Values from experiment

Researchers measured EuPd3S4 (Pm-3n, 16 atoms per cell, powder) and found that its unit cell volume is 297.6 Å³. Researchers measured GdNiSn (Pnma, Z = 4, diffraction) and found that its unit cell volume is 249.1 Å³.